First-principles data

When a (001)-oriented alpha-yttrium disilicate surface (O termination above 2 O) is calculated with DFT (r2SCAN), the mean surface energy is 0.88 J/m², the filled surface states above valence top is 0.48 eV, the empty surface states below conduction bottom is 0.33 eV and the mean tensile surface stress averaged over directions is 2.4 N/m. We ran DFT (r2SCAN) on DyNbO6Sr2 (space group P21/c, no. 14) and found that its bulk modulus is 150 GPa. We ran DFT (r2SCAN) on LuOF (lutetium oxyfluoride) (space group R-3m, no. 166) and found that its energy of formation is -4.12 eV per atom. When LaZn (space group Pm-3m) is calculated with DFT (r2SCAN), the density of states within about 0.2 eV of the Fermi level is 1.016 states/eV per atom and the mean Fermi velocity is 3.999 10⁵ m/s. We ran DFT (r2SCAN) on a (11-23)-oriented Ta4V9 surface (space group R-3m, no. 166) and found that its surface energy is 2.67 J/m². When AlCuV (space group P4/nmm, no. 129) is calculated with PET-OMAD-S (machine-learned potential), the shear modulus (Hill average) is 55.74 GPa, the Young's modulus (Hill average) is 147.2 GPa, the elastic constant C11 is 171.4 GPa, the elastic constant C12 is 139.9 GPa, the elastic constant C13 is 97.05 GPa and the elastic constant C33 is 221.4 GPa. We ran r2SCAN+rVV10 on IrPb15Te24 (space group P1, no. 1) and found that its net moment is 0.00 μB per atom. When As2BCs3 (space group C2/c, no. 15) is calculated with r2SCAN+rVV10 shifted to the HSE06 gap, the calculated onset above band gap is 0.10 eV, the onset of direct absorption at 10 per μm is 2.62 eV, the direct absorption at 589 nm is 0.00 per μm and the efficiency of an ideal solar cell 0.5 μm thick by direct absorption is 13.6 %. We ran r2SCAN+U on MnNbO6V (space group Cm, no. 8) and found that its energy above hull is 36 meV/atom and its density is 4.55 g/cm³. We ran r2SCAN with spin–orbit coupling on ordered Mg0.125Zn0.875Se (space group F-43m, no. 216) and found that its valence split off energy is 0.37 eV, its valence spin splitting is 0.00 meV and its conduction spin splitting is 0.00 meV. When RuSe4W2 (space group P-1, no. 2) is calculated with DFT (r2SCAN), the electron mass (at 12° from c) is 0.74 m_e, the electron mass (at 13° from a) is 0.89 m_e and the electron mass (at 15° from the normal to the ac plane) is 3.9 m_e. When Hf2Zr3Ni2 (space group C2/m) is calculated with DFT (r2SCAN), the elastic constant (C44) is 30.2 GPa, the elastic constant (C55) is 33.4 GPa, the elastic constant (C66) is 53.9 GPa, the elastic constant (C15) is -1.8 GPa, the elastic constant (C25) is -8.8 GPa and the elastic constant (C35) is -4.6 GPa. We ran r2SCAN+U on LiFeSiO4 (space group Pc) and found that its bulk modulus is 64 GPa. When Ba3PtIn (space group C2/m) is calculated with DFT (r2SCAN), the states at the Fermi level per eV per atom of its element (Ba 5d) is 0.63, the states at the Fermi level per eV per atom of its element (Pt 5d) is 0.061, the states at the Fermi level per eV per atom of its element (In 5s) is 0.064 and the states at the Fermi level per eV per atom of its element (In 5p) is 0.81. When NbOClBr2 (space group C2) is calculated with optB88-vdW, the volume is 24.1 Å³ per atom. Experimentally, In2NiY (Cmcm) has a volume of 20.52 Å³/atom (diffraction). When In2NiY (space group Cmcm, no. 63) is calculated with DFT (r2SCAN), the volume is 20.6 Å³ per atom. When P_S in AsGeS (space group Pnna, no. 52) is calculated with hybrid DFT (HSE06), the transition level above valence band (+1/0) is 0.97 eV, the transition level below conduction band (+1/0) is 1.62 eV, the transition level above valence band (0/-1) is 1.21 eV and the transition level below conduction band (0/-1) is 1.38 eV. We ran r2SCAN, quasi-harmonic to first order on B18N4O21 (space group R32, no. 155) and found that its mean linear thermal expansion at 300 K by r2SCAN is -9.4 10⁻⁶/K, its mean linear thermal expansion from 300 to 1000 K by r2SCAN is -6.7 10⁻⁶/K, its mean Grüneisen parameter at 300 K by r2SCAN is -0.04 and its thermal pressure coefficient at 300 K by r2SCAN is -0.02 MPa/K. We ran DFT (r2SCAN) on CoMg2Zn3 (space group R-3m, no. 166) and found that its bulk modulus is 80 GPa. When Au2BaCaMg (space group I-4m2, no. 119) is calculated with DFT (r2SCAN), the quadrupole coupling size (Ca) is 1.65 MHz, the highest NQR line (Ca) is 0.353 MHz, the field gradient Vzz (Mg) is -0.39 ×10²¹ V/m², the field gradient's asymmetry (Mg) is 0.00, the quadrupole coupling size (Mg) is 1.90 MHz and the highest NQR line (Mg) is 0.570 MHz. When electrons as charge carriers in CuMo2O8Sb (space group C2/c, no. 15) is calculated with r2SCAN with spin–orbit coupling (remark: The undoped crystal's own electrons and holes change the coefficient by 10 μV/K or more up to 10¹⁸ per cm³ at 600 K and up to 10²⁰ at 900 K, and the second set's often at heavier doping and lower temperature too. Those values hang on the gap, and on giving electrons and holes the same relaxation time. r2SCAN usually makes a gap too narrow. HSE06 gives these bands a gap of 1.51 eV), the Seebeck coefficient at 300 K (doping 1e+18 per cm³) is -658 μV/K, the Seebeck coefficient at 300 K (doping 1e+19 per cm³) is -460 μV/K, the Seebeck coefficient at 300 K (doping 1e+20 per cm³) is -264 μV/K and the Seebeck coefficient at 300 K (doping 1e+21 per cm³) is -98 μV/K. When Hf2Ti3Co2Pd13 (space group P4/mmm) is calculated with DFT (r2SCAN), the energy of formation is -0.66 eV per atom. We ran DFT (r2SCAN) on Ti4Ru5Al (space group P4/mmm) (+2.4% uniaxial strain along [100], other dimensions held) and found that its density of states within about 0.2 eV of the Fermi level is 0.233 states/eV per atom, its energy relative to the unstrained cell is 10.04 meV/atom and its uniaxial stress, positive in tension is 9.874 GPa. When electrons as charge carriers in HfOs (space group Pm-3m, no. 221) is calculated with r2SCAN with spin–orbit coupling (remark: The undoped crystal's own electrons and holes change the coefficient by 10 μV/K or more up to 10²¹ per cm³ at 300 K, up to 10²¹ at 600 K and up to 10²¹ at 900 K, and the second set's often at heavier doping and lower temperature too. Those values, of which some even have their sign reversed, hang on the overlap, and on giving electrons and holes the same relaxation time. HSE06 gives these bands no gap), the Seebeck coefficient at 600 K (doping 1e+18 per cm³) is 9 μV/K, the Seebeck coefficient at 600 K (doping 1e+19 per cm³) is 9 μV/K, the Seebeck coefficient at 600 K (doping 1e+20 per cm³) is 9 μV/K and the Seebeck coefficient at 600 K (doping 1e+21 per cm³) is 7 μV/K.